Calculated properties

Q: What does r2SCAN give for AuAgSr (space group No. 62)?
A: The hyperbolic bandwidth is 0.00 eV and the avg. Im ε_inter for λ from 800 to 2500 nm is 25.

Task: estimate the DD-RSH-CAM result for tetragonal zircon BiVO4 (space group I41/amd).
Answer: calculated E_gap 4.57 eV

Task: estimate the r2SCAN result for a CuBaTe2O7(0 1 0) slab (space group No. 40) (terminated by a half-occupied layer of O, with O beneath).
Answer: ESS − EV (filled surface states) 0.20 eV and direction-averaged surface stress (tensile positive) 0.2 N/m

Q: What does r2SCAN give for Pd20La3Si6 (space group No. 225)?
A: The reflectivity at 450 nm is 41 %, the reflectivity at 550 nm is 48 %, the reflectivity at 633 nm is 53 % and the reflectivity at 650 nm is 53 %.

Q: What does r2SCAN with HSE06 band edges give for Ge substituting for Ga (Ge_Ga) in gallium(III) fluoride (GaF3) (space group No. 167)?
A: The (1+/1-) CTL above the VBM is 6.43 eV and the (1+/1-) CTL below the CBM is 1.32 eV.

Q: What does r2SCAN give for Sn2Ge4Si3C3 (space group No. 8)?
A: The E_form is 0.59 eV per atom.

Task: estimate the r2SCAN result for Cm3P2S (space group Immm).
Answer: absolute local spin moment on curium including SOC 6.56 μB

Q: What does r2SCAN give for RhHoSr3O6 (space group No. 167) (remark: 4f levels left out)?
A: The energy above the ground-state hull is 0.0 meV per atom and the crystallographic density Dx is 6.69 g/cm3.

Q: What does r2SCAN with HSE06 band edges give for Zr on Pr's site in Na5Pr4Si4O16F (space group I-4) (in the growth that favours it most) (remark: further charges may be stable)?
A: The formation energy (EF = Eg/2) is -0.28 eV.

Task: estimate the r2SCAN+U result for MgEuBaSb2 (space group No. 36).
Answer: mean combined spin moment of each Eu atom and the polarization it induces 6.96 μB

Task: estimate the r2SCAN result for K2MnI5 (space group I4mm).
Answer: TC 144 K, mean-field transition temperature TMF 185 K, θCW 185 K, bandwidth of spin-wave excitations 46 meV, Dsw 231 meV Å² and exchange stiffness coefficient 1.1 pJ/m

Task: estimate the r2SCAN result for alpha-lithium alanate.
Answer: modulus of the aluminum nuclear quadrupole coupling e²Qq/h 3.52 MHz and highest NQR transition frequency for Al 1.03 MHz
Experiment gives it a quadrupole coupling of 3.9 MHz (for Al, for ²⁷Al).

Task: estimate the r2SCAN shifted to the HSE06 gap result for NpKRb2F6 (space group No. 14).
Answer: refractive index at 589 nm at 15° to the c axis 1.46, b-axis refractive index at 589 nm 1.46 and refractive index at 589 nm in a direction 49° from the a axis 1.50

Q: What does r2SCAN give for GaAuHf4C2 (space group No. 187)?
A: The Drude plasma energy ħΩ_p is 4.11 eV, the root-mean-square Fermi velocity is 4.23 ×10⁵ m/s, the electrical resistivity times electron MFP is 13.7 ×10⁻¹⁶ Ω m², the lowest plasma frequency ωp is 2.44 eV, the ωp,max is 4.72 eV and the ρ × λ (best axis) is 10.5 ×10⁻¹⁶ Ω m².

Task: estimate the r2SCAN+U result for TiBaCsF6 (space group No. 74).
Answer: mh* (∥ a) 16 m₀

Q: What does HSEsol give for Sn3Mn4Ca4Ge (space group No. 107) (remark: not the ground state)?
A: The magnetic moment is 1.59 Bohr magnetons per atom.

Q: What does r2SCAN give for GaZn2Zr (space group No. 123)?
A: The ρ × λ (worst axis) is 18.6 ×10⁻¹⁶ Ω m².

Q: What does r2SCAN give for SrLi4P2 (space group No. 166)?
A: The shear modulus is 38.3 GPa, the E is 89.1 GPa, the negative ratio of transverse to axial strain is 0.16, the crystallographic density Dx is 2.36 g/cm3, the incompressibility K is 44.2 GPa and the elastic anisotropy index Aᵁ is 0.26.

Task: estimate the r2SCAN with HSE06 band edges result for an Y-site vacancy (V_Y) in AlYTeO6 (space group No. 163).
Answer: (2-/3-) CTL above the VBM 2.43 eV and (2-/3-) CTL below the CBM 3.20 eV

Task: estimate the r2SCAN result for Pd4La2CaSb3 (space group No. 115).
Answer: 400–700 nm absorption cross section per volume of a sphere in water in the small-particle limit 17 μm²/μm³ and 700–1350 nm absorption cross section per volume of a sphere in water in the small-particle limit 5.3 μm²/μm³

Task: estimate the r2SCAN result for a Cr2VB4(0 1 5) slab (space group No. 71).
Answer: E_vac − EF 4.79 eV

Q: What does r2SCAN give for Sn3ZnPd4Y2 (space group No. 115)?
A: The mean Bader atomic volume of yttrium is 17.3 Å^3, the mean Bader atomic volume of palladium is 22.5 Å^3, the mean Bader atomic volume of zinc is 15.6 Å^3 and the mean Bader atomic volume of tin is 22.3 Å^3.

Task: estimate the PBEsol result for Si3C2 (space group No. 8) (+0.8% (001) biaxial strain) (remark: without LO-TO splitting).
Answer: maximum zone-center phonon frequency (no LO-TO splitting) 970 cm-1

Q: What does r2SCAN+rVV10 give for Ba2SiAs2 (space group No. 14)?
A: The elastic tensor component C11 is 79.2 GPa, the elastic tensor component C12 is 24.3 GPa, the elastic tensor component C13 is 16.8 GPa, the elastic tensor component C22 is 70.7 GPa, the elastic tensor component C23 is 20.9 GPa and the elastic tensor component C33 is 91.0 GPa.